Computed values

We ran DFT (r2SCAN) on BaMg17Y (R3m) (remark: metallic, and in good metals electrons carry most of the heat) and found that its Pugh's ratio B/G is 1.41, its compressional wave velocity is 5.67 km s⁻¹, its shear wave velocity is 3.42 km s⁻¹, its mean sound speed is 3.78 km s⁻¹, its Debye temp. is 384 K and its κph,min is 0.81 W/m-K.
When arsenic replacing lead (As_Pb) in Au2PbYb2 (P4/mbm) (1-in-6 replacement) is calculated with SG4 (remark: doubtful: it includes the strain energy of another functional's geometry), the substitution energy E_sub is -0.23 eV.
We ran DFT (r2SCAN) on AlEu2H7 (C2/c) and found that its effective density of states at the valence band edge at 300 K is 7.7e+20 cm^-3, its energy separation to the next valence band of the same spin is 0.00 eV and its energy separation between the spin-up and spin-down valence-band maxima is 2.72 eV.
We ran r2SCAN+rVV10 shifted to the HSE06 gap on Br6CuHgNa2 (P1) and found that its theoretical E_onset − Eg is 0.06 eV, its linear absorption coefficient (direct transitions, 589 nm) is 9.6 per μm and its ideal PCE at 0.5 μm absorber thickness (direct transitions only) is 18.1 %.
We ran DFT (r2SCAN) on AuGaLa4O (Cmcm) and found that its plasma energy is 1.03 eV, its root mean square (RMS) electron velocity on the Fermi surface is 2.13 ×10⁵ m/s, its interconnect figure of merit ρλ is 110 ×10⁻¹⁶ Ω m², its min. plasma freq. is 0.95 eV, its ωp,max is 1.16 eV and its figure of merit ρλ along the optimal transport axis is 93.6 ×10⁻¹⁶ Ω m².
We ran PBEsol + spin-orbit coupling on GaHf2 (I4/mcm) and found that its energy of the highest-frequency phonon mode is 30 meV.
When CaRh2Si (P63/mmc) is calculated with DFT (r2SCAN), the Im ε_inter at ħω = 0.5 eV is 77, the Im ε_inter at ħω = 0.75 eV is 39, the Im ε_inter at ħω = 1 eV is 31, the Im ε_inter at ħω = 1.25 eV is 34, the Im ε_inter at ħω = 1.5 eV is 27 and the Im ε_inter at ħω = 2 eV is 18.
When Li3SbS4 (Pmn21) is calculated with an optimally tuned hybrid (PBE-based, with a spin-orbit correction), the theoretical difference between the minimum direct gap and the fundamental gap with the optimally tuned hybrid functional is 0.06 eV.
We ran DFT (r2SCAN) on O9S2Sb2 (P41212) (remark: signs depend on the cell's orientation) and found that its e14 coefficient is -0.29 C/m².
We ran DFT (r2SCAN) on Cl6OYb4 (P63mc) and found that its average second-order on-site IFC of Yb atoms is 90 N/m, its average second-order on-site IFC of O atoms is 151 N/m and its average second-order on-site IFC of Cl atoms is 60 N/m.
We ran vdW-DF3-opt1 on epsilon-titanium monoxide (-0.75% (0001) biaxial strain) (remark: doubtful: the average over energy may be far from the value at the Fermi level itself, and can even change the other way) and found that its density of states N(E) averaged over approximately EF ± 0.2 eV is 0.160 states/eV per atom.
When Cr2Ni5Rh (I4/mmm) is calculated with DFT (r2SCAN) (remark: doubtful: the run may have ended in a false, metastable or unconverged electronic or spin state), the density of states N(E) averaged over approximately EF ± 0.4 eV is 1.157 states/eV per atom, the spin polarization around the Fermi energy is 27.56 % and the maximum spin magnetic moment on a single atom is 2.675 Bohr magnetons.
When MnGe2Te2F2 (P-4m2) is calculated with DFT (r2SCAN), the site-averaged Mn spin moment (incl. induced contributions) is 4.83 Bohr magnetons.
When HfRhZr (P4/mmm) is calculated with DFT (r2SCAN), the volume-specific absorption cross-section σ_abs/V of a small sphere in H₂O (400–700 nm) is 13 μm²/μm³ and the volume-specific absorption cross-section σ_abs/V of a small sphere in H₂O (700–1350 nm) is 5.2 μm²/μm³.
When glassy ZnO-SnO2 (molar ratio 60:40) is calculated with r2SCAN+rVV10 (remark: a learned potential made the glass; this method failed its lab check; its conductivities tend to be low), the Allen–Feldman (AF) thermal conductivity at T = 300 K is 0.830 W/m-K and the thermal diffusivity D at T = 300 K is 0.313 mm²/s.
When Ag2BaS3SnTe (P1) is calculated with r2SCAN+rVV10, the 44 component of the elastic stiffness tensor in Voigt notation is 17.8 GPa, the 55 component of the elastic stiffness tensor in Voigt notation is 14.8 GPa, the 66 component of the elastic stiffness tensor in Voigt notation is 15.5 GPa, the 14 component of the elastic stiffness tensor in Voigt notation is -3.4 GPa, the 15 component of the elastic stiffness tensor in Voigt notation is 6.6 GPa and the 16 component of the elastic stiffness tensor in Voigt notation is -5.4 GPa.
When CdLi6Te4 (Fd-3m) is calculated with r2SCAN+rVV10, the V/N is 26.0 Å^3/atom.
In the lab, SrPbO3 (Pnma) shows a formation enthalpy of -949.4 kJ/mol, or -1.968 eV/atom (powder, 298.15 K, isoperibol solution calorimetry in 6M HCl). When orthorhombic strontium plumbate is calculated with rVV10, the E_form is -1.91 eV per atom.
We ran DFT (r2SCAN) on Cu6S8TaV (P-4m2) and found that its energy above the convex hull is 0.0 meV/atom, its cohesive energy (E_coh) is 4.45 eV per atom, its D_calc is 4.50 g/cm³, its energy of formation including the spin-orbit interaction is -0.719 eV per atom and its SOC-corrected cohesive energy is 4.40 eV per atom.
We ran DFT (r2SCAN) on K3AgZn2Se4 (Cm) and found that its lowest q = 0 optical phonon frequency ν_opt (minus sign if imaginary) is 37.45 cm⁻¹, its relative permittivity εr (electronic contribution, averaged over directions) is 4.925 and its long-wavelength refractive index n∞ averaged over polarisation directions is 2.219.
When BaCa2MgSnSiO8 (P3) is calculated with MACE-MPA-0 (machine-learned potential), the highest Γ-point phonon frequency of the simulation cell is 867.2 cm⁻¹.
When CoRh3Sc2Sn2 (Fmmm) (under uniaxial strain of -1.5% in the [100] direction) is calculated with DFT (PBEsol), the density of states N(E) averaged over approximately EF ± 0.2 eV is 0.699 states/eV per atom, the strain energy per atom is 1.131 meV/atom and the uniaxial stress (+ tensile, − compressive) is -1.208 GPa.
When AlAu6Cu (Cmmm) is calculated with DFT (r2SCAN), the nearest-neighbour Cu–Au distance is 2.62 Å and the nearest-neighbour Au–Al distance is 2.63 Å.
When GaLuO3 (Imma) is calculated with SevenNet-0+D3(BJ) (machine-learned potential), the VRH shear modulus G is 62.81 GPa, the isotropic Young's modulus in the Voigt–Reuss–Hill (VRH) scheme is 168.8 GPa, the Poisson's ratio νH in the Hill approximation is 0.344, the vL (polycrystal) is 5.435 km s⁻¹, the vt (polycrystal) is 2.654 km s⁻¹ and the Debye temperature from elastic wave velocities is 400.3 K.